Within r2SCAN+rVV10 with HSE06 band edges, a N dopant on a Se site in SbSe2 [C2/m, #12] (4i, frac. coords. 0.35 0 0.4, growth conditions minimizing the defect's E_form) (remark: further charges may be stable) is found to have a formation energy with Fermi level in mid gap of 2.90 eV. Within r2SCAN, Hf3ZrC2 [Pm] is found to have a volume of 16.5 Å³/atom. Within PBEsol, Sn3Pb3S2Se4 [C2] (remark: without LO-TO splitting) is found to have a highest zone-center phonon frequency of 200 cm-1. Within r2SCAN, La2TlSbO7 [Imma, #74] is found to have an energy above hull of 0.0 meV/atom, a cohesive energy of 5.42 eV/atom, a density of 7.40 g/cm³ and a formation energy with spin-orbit coupling of -2.466 eV/atom. Within r2SCAN, Ba2CN2F2 [P-3m1, #164] is found to have a gap slope with pressure of 47.0 meV/GPa, a theoretical gap slope with log volume of -2.58 eV, a theoretical least direct gap slope with log volume of -3.15 eV and a hydrostatic bulk modulus of 54.9 GPa. Within r2SCAN, Ga8Co4La [I4/mmm, #139] is found to have a formation energy of -0.27 eV/atom. Within r2SCAN shifted to the HSE06 gap, YScAs2O8 [I-4m2, #119] is found to have a refractive index at 589 nm (across c) of 1.83 and a refractive index at 589 nm (along c) of 1.94. Within HSE06 + SOC, electrons as charge carriers in CdCu2GeTeSe3 [Cm, #8] is found to have a Seebeck coefficient at 900 K (doping 1e+18 per cm³) of -391 μV/K, a Seebeck coefficient at 900 K (doping 1e+19 per cm³) of -240 μV/K and a Seebeck coefficient at 900 K (doping 1e+20 per cm³) of -127 μV/K. Within rVV10, a two-dimensional crystal of TeAsCl [P3m1, #156] (N = 3 layers) is found to have a cleavage energy of 0.79 J/m2. Within r2SCAN+U, V2MgO4 [I41/a, #88] is found to have a largest atomic moment of 1.51 μB, a magnetisation of 0.00 T and a lead of parallel spins over the best other order of -24 meV per magnetic atom. In the lab, V2MgO4 (tetragonally distorted spinel, I-4m2) shows an ordered moment of 0.47 μB (for V, neutron diffraction). MnNbP2O8 [P21/m, #11] was studied in r2SCAN+U, where its formation energy equals -2.53 eV/atom. Co5Fe [C2/m, #12] was studied in r2SCAN + SOC, where its spin magnetisation equals 2.10 T. Within HSE06 + SOC, Si/GeSn (3.125% Sn), strained to Si0.93Ge0.07 (110) is found to have an electron barrier from the first layer into the second of 0.0935 eV, a hole barrier from the first layer into the second of -1.12 eV, a theoretical first layer's gap of 1.10 eV and a theoretical second layer's gap of 0.0823 eV. Within r2SCAN+rVV10, the hexagonal Mg(0001)/tetragonal Zr3Te(110) interface is found to have a work of separation of 2.49 J/m², a shortest distance across of 3.04 Å and a contact potential of 0.336 eV. SnGe4C [Cm, #8] (ε_[001] = -1%, uniaxial) was studied in r2SCAN, where its density of states within about 0.2 eV of the Fermi level equals 0.088 states/eV per atom, its energy relative to the unstrained cell equals 0.784 meV/atom and its uniaxial stress, positive in tension equals -1.078 GPa. AlGaZn2Ca [Imm2, #44] was studied in r2SCAN, where its mean interband ε2 from 800 to 2500 nm equals 16. Within r2SCAN+rVV10, YTlGeSe3 [P21/m, #11] is found to have a quadrupole coupling size (Ge) of 31.4 MHz and a highest NQR line (Ge) of 5.20 MHz. Within PBEsol, BiBa3As4 [Immm, #71] (ε_[001] = +2.25%, uniaxial) is found to have a volume of 33.0 Å³/atom. Within r2SCAN, BiSn3Pd12 [P4/mmm, #123] is found to have a colour CIELAB (L*) of 85, a colour CIELAB (a*) of 0.00, a colour CIELAB (b*) of 2 and a colour CIELAB (C*) of 2. Within r2SCAN+rVV10, Si5H8Cl4 [I-4, #82] is found to have a mean on site force constant (Si) of 352 N/m, a mean on site force constant (H) of 117 N/m and a mean on site force constant (Cl) of 106 N/m. IrMgKH6 [P312, #149] was studied in HSE06, where its theoretical band gap equals 4.51 eV. GaMn [P213, #198] (P = 5 GPa) was studied in r2SCAN, where its lowest optical phonon at the zone centre (negative if imaginary) equals 68.02 cm⁻¹. InNiDy [P-62m, #189] was studied in r2SCAN, where its unscreened plasma energy of free electrons equals 3.74 eV, its least unscreened plasma energy over polarisations equals 3.04 eV, its lowest plasmon equals 13.91 eV, its sunlight absorbed by an opaque piece equals 44 %, its daylight through a 10 nm film equals 22 % and its width of hyperbolic range equals 0.00 eV. F vacancy in BaSr2GaO4F [I4/mcm] was studied in r2SCAN with HSE06 band edges, where its unpaired electrons (charge +1) equals 0.00, its unpaired electrons (charge 0) equals 1 and its unpaired electrons (charge -1) equals 0.00.